CuTlS2 (chalcopyrite, I-42d, Z = 4, 298 K) | measured | unit cell volume 348 Å³
Cs4Au6S5 (P31m, 15 atoms per cell, diffraction) | measured | unit cell volume 481 Å³